Ag4Hf3S8 (space group P4332) was studied in r2SCAN, where its volume equals 21.3 Å^3/atom.
Within PBE0, AgNbMoO6 (space group P-421m) is found to have a volume of 12.8 Å^3/atom.
In experiments on CuI (P63mc), the volume is 28.51 Å³/atom (diffraction). wurtzite CuI (space group P63mc) was studied in PET-OMAD-S (machine-learned potential), where its volume equals 26.4 Å^3/atom.
Experimentally, Y2O3 (Ia-3) has a volume of 14.81 Å³/atom (diffraction). Y2O3 (space group P6/mmm) was studied in PET-OMat-S+D3(BJ) (machine-learned potential), where its volume equals 18.5 Å^3/atom.
FeIrSeCl5 (space group P-1) was studied in r2SCAN+U+rVV10, where its volume equals 23.8 Å^3/atom.
B2 IrAl was studied in PBE, where its volume equals 13.7 Å^3/atom.
Experiment gives Cu2ZnSnS4 (I-4) a volume of 20.02 Å³/atom (293 K, diffraction). Cu2ZnSnS4 (space group I-4) was studied in r2SCAN+rVV10, where its volume equals 19.6 Å^3/atom.
Within PBE, NbCO4 (space group Cmm2) is found to have a volume of 15.9 Å^3/atom.
InBN2 (space group P-4m2) (+1% biaxial strain in the (001) plane) was studied in PET-OMAD-S (machine-learned potential), where its volume equals 10.1 Å^3/atom.
Sr2ZnP2 (space group I4/mmm) was studied in PET-MAD-S 1.6 (machine-learned potential), where its volume equals 29.5 Å^3/atom.
LiCuAl2Si (space group R3m) (NM calculation) was studied in r2SCAN, where its volume equals 19.1 Å^3/atom.
Within r2SCAN+rVV10, Fr2PoI4Br2 (space group I4/mmm) is found to have a volume of 43.4 Å^3/atom.
Within PET-OMat-S (machine-learned potential), L12 LuAl3 (space group Pm-3m) is found to have a volume of 18.6 Å^3/atom.
Measurements on BaAgSb (P63/mmc) find a volume of 30.99 Å³/atom (diffraction). Within optB88-vdW, BaAgSb (space group P63/mmc) is found to have a volume of 32.8 Å^3/atom.
Zr3Zn (space group P4/mmm) was studied in r2SCAN, where its volume equals 21.0 Å^3/atom.
Within r2SCAN+U, Mn4O7 (space group P-1) is found to have a volume of 10.0 Å^3/atom.